formula; space group; system; functional; remark; result; lab value
CuCl; F-43m; -; DFT-HSE06; -; calculated energy gap including spin-orbit interaction 2.36 eV; band gap 3.42 eV (zincblende, 4 K, exciton absorption series)
WPt14Cu; P4/mmm; -; DFT-r2SCAN; -; calculated E_g^SOC 0.00 eV; -
CdS1−xTex (x = 0.9); P6_3mc; disordered solid solution; DFT-HSE06; -; "calculated E_g^SOC 1.32 eV; calculated band-gap bowing 1.31 eV; bowing parameter b (with SOC) 1.40 eV"; -
Sc2S1.5Se1.5; Fddd; disordered solid solution; DFT-HSE06; -; "calculated E_g^SOC 1.55 eV; calculated minimum direct band gap 1.67 eV; calculated band-gap bowing 0.29 eV; bowing parameter b (with SOC) 0.34 eV"; -
Sr12Au5In; Immm; -; DFT-r2SCAN; -; calculated E_g^SOC 0.00 eV; -
UReB3; P6_3/mmc; -; DFT-r2SCAN; -; calculated E_g^SOC 0.00 eV; -
Y4SnTe2S; Imma; -; DFT-HSE06; -; calculated E_g^SOC 0.00 eV; -
CsRb4K3F8; R-3m; -; DFT-HSE06; -; calculated E_g^SOC 7.37 eV; -
PbLaO; P4/nmm; -; DFT-HSE06; -; calculated E_g^SOC 0.00 eV; -
Mg2Ni3Sb; R-3m; -; DFT-r2SCAN; -; calculated E_g^SOC 0.00 eV; -
PtBi2Te; R-3m; -; r²SCAN+rVV10; -; calculated E_g^SOC 0.00 eV; -
PdInTiTe3; P21/m; -; r²SCAN+rVV10; -; calculated E_g^SOC 0.00 eV; -
Ru4Rh3Pt2; C2/m; -; DFT-r2SCAN; -; calculated E_g^SOC 0.00 eV; -
Sb2S1.5Se1.5; Pnma; disordered solid solution; DFT-HSE06; -; "calculated E_g^SOC 1.56 eV; calculated minimum direct band gap 1.76 eV; calculated band-gap bowing 0.18 eV"; Sb2S1.5Se1.5 (alloy, Pnma): band gap 1.33 eV (nanostructure, optical absorption)
DyIrSi; Pnma; -; DFT-r2SCAN; 4f levels left out; calculated E_g^SOC 0.00 eV; -
(GaxB1−x)2Se3 (x = 0.75); Cc; disordered solid solution; DFT-HSE06; -; "calculated E_g^SOC 2.11 eV; calculated band-gap bowing 0.14 eV"; -